According to r²SCAN+rVV10, Sc3Si4Bi3 in P4/mmm has an enthalpy of formation of -0.3 eV/atom.
At the r2SCAN meta-GGA level, Yb3Ag2 intermetallic in P4/mbm (remark: metallic, and in good metals electrons carry most of the heat) shows a Pugh's ratio B/G of 2.42, a longitudinal acoustic velocity of 2.69 km s⁻¹, a transverse acoustic velocity of 1.39 km s⁻¹, an average sound velocity of 1.56 km s⁻¹, a Debye characteristic temperature of 155 K and an amorphous limit of the lattice thermal conductivity of 0.34 W/mK.
According to r²SCAN+SOC, holes in SbS2 in C2/m (remark: The undoped crystal's own electrons and holes change the coefficient by 10 μV/K or more up to 10¹⁹ per cm³ at 900 K, and the second set's often at heavier doping and lower temperature too. Those values hang on the gap, and on giving electrons and holes the same relaxation time. r2SCAN usually makes a gap too narrow. HSE06 gives these bands a gap of 1.34 eV) has a 900 K Seebeck coefficient when doped to 1e+18 carriers per cubic centimeter of 208 μV/K, a 900 K Seebeck coefficient when doped to 1e+19 carriers per cubic centimeter of 558 μV/K, a 900 K Seebeck coefficient when doped to 1e+20 carriers per cubic centimeter of 376 μV/K and a 900 K Seebeck coefficient when doped to 1e+21 carriers per cubic centimeter of 184 μV/K.
According to r²SCAN+rVV10, CsCuZn2Cl6 (cesium copper zinc chloride) in C2/c has an average QTAIM atomic volume of Cs of 37.9 Å³, an average QTAIM atomic volume of Cu of 17.3 Å³, an average QTAIM atomic volume of Zn of 12.6 Å³ and an average QTAIM atomic volume of Cl of 31.5 Å³.
According to r2SCAN meta-GGA, Cu as a dilute alloying solute in SRO (SrRuO3) in I4/mcm (remark: it replaces Ru; with a chemical potential of -1.12 eV for the replaced atom) has an enthalpy of solution from the pure element of -0.56 eV.
According to r2SCAN meta-GGA, SrMnIrAs2 (strontium manganese iridium arsenide) in I-4m2 has a DOS(EF) (with SOC) of 0.46 per eV per atom.
At the r²SCAN+rVV10 level, Ba5Bi3 intermetallic in P6_3/mcm shows an average vibrational frequency of the barium atoms of 69 1/cm and an average vibrational frequency of the bismuth atoms of 62 1/cm.
At the r2SCAN meta-GGA level, La2MoC2 (lanthanum molybdenum carbide) in P4_2/mnm shows a mean Bader charge on lanthanum atoms of 1.24 e, a mean Bader charge on molybdenum atoms of 0.85 e and a mean Bader charge on carbon atoms of -1.66 e.
At the DFT (PBEsol) level, Gd2Si2O7 in Pnma shows a wavenumber of the most intense infrared band of 921 1/cm, an absolute infrared intensity of the most intense band of 1073 km/mol, an IR intensity summed over all modes of 8871 km/mol and a highest infrared-active longitudinal optical mode frequency of 1037 1/cm.
At the r2SCAN meta-GGA level, trititanium aluminide (Ti3Al) in Pmmn shows a largest sphere-integrated spin magnetic moment of 0.38 μB.
According to r2SCAN meta-GGA, Y2Ru3Sn5 intermetallic in Ibam has an average QTAIM atomic volume of Y of 16.8 Å³, an average QTAIM atomic volume of Ru of 22.0 Å³ and an average QTAIM atomic volume of Sn of 22.8 Å³.
According to r2SCAN meta-GGA, NaGe6As6 in C2/m has an elastic tensor component C11 of 56.8 GPa, an elastic tensor component C12 of 29.1 GPa, an elastic tensor component C13 of 14.7 GPa, an elastic tensor component C22 of 71.7 GPa, an elastic tensor component C23 of 12.1 GPa and an elastic tensor component C33 of 33.4 GPa.
According to r²SCAN+SOC, electrons in Y2RhSbO7 in Imma has a 300 K Seebeck coefficient when doped to 1e+18 carriers per cubic centimeter of -470 μV/K, a 300 K Seebeck coefficient when doped to 1e+19 carriers per cubic centimeter of -276 μV/K, a 300 K Seebeck coefficient when doped to 1e+20 carriers per cubic centimeter of -117 μV/K and a 300 K Seebeck coefficient when doped to 1e+21 carriers per cubic centimeter of -62 μV/K.
According to r2SCAN meta-GGA, TaNb6Rh2 intermetallic in C2/m has a tantalum 5d density of states at the Fermi energy per eV per tantalum atom of 0.88, a niobium 4d density of states at the Fermi energy per eV per niobium atom of 0.63 and a rhodium 4d density of states at the Fermi energy per eV per rhodium atom of 0.51.
At the r²SCAN+rVV10 with HSE06 band edges level, a film of palladium (111) on lithiophosphate-structured lithium phosphate (110) shows an n-type Schottky barrier of 5.07 eV.
At the r²SCAN shifted to the HSE06 gap level, Rb2Mg2O3 (rubidium magnesium oxide) in P2_1/c shows a n∞ of 1.70, a clamped-ion dielectric permittivity ε(∞) of 2.89, a n at 589 nm of 1.72, an optical birefringence (λ → ∞) of 0.026, a 589 nm birefringence of 0.029 and a reciprocal dispersive power of 41.
According to HSE06 hybrid DFT, zirconium tetrachloride (ZrCl4) in P2/c has a clamped-ion dielectric permittivity ε(∞) of 3.16, a real part of the refractive index of 1.78, a refractive index anisotropy (Δn) of 0.107, a normal-incidence reflectance below the band gap of 0.079 and an electronic polarizability volume of 13.6 Å³ per formula unit.
According to r2SCAN meta-GGA, Y3MnAl3Si2 (yttrium manganese aluminum silicide) in P-62m (remark: not the ground state) has a density of electronic states g(E) within roughly 0.4 eV on either side of the Fermi level of 0.439 states/eV per atom, a spin polarization near the Fermi level of -18.76 % and a largest local magnetic moment (spin contribution) of 3.137 μB.
According to r2SCAN meta-GGA, Nd3Zn11 intermetallic in Immm has an ε′(633 nm) of -6.5 and an ε2 at 633 nm of 23.
Measurements on unstrained MgCu2SiS4 (Pmn21) find a band gap of 3.2 eV (powder, UV/Vis/NIR diffuse reflectance). According to mBEEF, MgCu2SiS4 in I-42m (biaxial ε∥ = +2.25%, (001) plane) has a calculated band gap of 2.2 eV.
According to r²SCAN+U, MnAlGeO5 in Pnnm has a modulus of elasticity in shear of 65.1 GPa, a tensile modulus of 167 GPa, a Poisson ratio of 0.28, a calculated density of 4.00 g cm⁻³, a bulk modulus (K) of 123 GPa and an A^U of 0.40.
According to r²SCAN+U+rVV10, gamma-ferric oxyhydroxide in Cmc2_1 (T/K = 600) has a lattice thermal conductivity along the a axis of 11 W/mK, a lattice contribution to the b-axis thermal conductivity of 3.1 W/mK and a phonon thermal conductivity parallel to c of 11 W/mK.
According to r²SCAN+rVV10, InPS4 in P-42c has an electric field gradient Vzz at S of 18.0 ×10²¹ V/m², a S quadrupolar asymmetry parameter ηQ of 0.75, a size of the S NMR quadrupolar coupling CQ of 30.2 MHz and a highest-frequency S NQR line of 16.5 MHz.
According to r²SCAN+rVV10, Fm-3m TbTe(100) on Pnma MgB4(100) (remark: this method failed a lab check: work of separation) has a work of separation W_sep of 1.51 J m⁻².
At the r2SCAN meta-GGA level, PrPdSn in P-62m shows an unscreened intraband plasma energy of 2.42 eV, a lowest of the three principal unscreened plasma energies of 2.05 eV, a ħω of the lowest plasmon of 13.21 eV, an absorptance averaged over the solar spectrum in the opaque limit of 47 %, a daylight transmittance of a 10 nm film of 25 % and a hyperbolic spectral bandwidth Δ(ħω) of 0.00 eV.
According to r2SCAN meta-GGA, PbBi2NpO8 in Cmmm has a net spin moment with SOC of 0.58 μB per formula unit.
At the r²SCAN+rVV10 with HSE06 band edges level, an Ibam Ba2ZnSb2 (010)/F-43m boron arsenide (110) heterostructure shows a valence-band offset (Ba2ZnSb2 minus BAs) of 0.60 eV and a conduction-band offset (Ba2ZnSb2 minus BAs) of -0.54 eV.
According to HSE06+SOC, p-type transport in β-bismuth niobate has a 900 K Seebeck coefficient when doped to 1e+18 carriers per cubic centimeter of 694 μV/K, a 900 K Seebeck coefficient when doped to 1e+19 carriers per cubic centimeter of 495 μV/K, a 900 K Seebeck coefficient when doped to 1e+20 carriers per cubic centimeter of 297 μV/K and a 900 K Seebeck coefficient when doped to 1e+21 carriers per cubic centimeter of 104 μV/K.
At the OFR2 level, SrIrIn2 in Cmcm shows a volume of 24 A^3/atom.
At the r2SCAN meta-GGA level, low-temperature Ru2Ge3 (remark: without LO-TO splitting) shows a maximum zone-center phonon frequency (no LO-TO splitting) of 328 1/cm.
At the r2SCAN meta-GGA level, molybdenum dinitride (MoN2) in P6_422 (remark: doubtful: two programs disagree under PBEsol) shows a mean electronic dielectric constant ε∞ of 13.41 and a n_avg (long-wavelength limit, mean over directions) of 3.662.
At the r2SCAN meta-GGA level, V6IrGa intermetallic in Amm2 shows an interband contribution to ε2 at 0.5 eV of 76, an interband contribution to ε2 at 0.75 eV of 73, an interband contribution to ε2 at 1 eV of 72, an interband contribution to ε2 at 1.25 eV of 62, an interband contribution to ε2 at 1.5 eV of 46 and an interband contribution to ε2 at 2 eV of 29.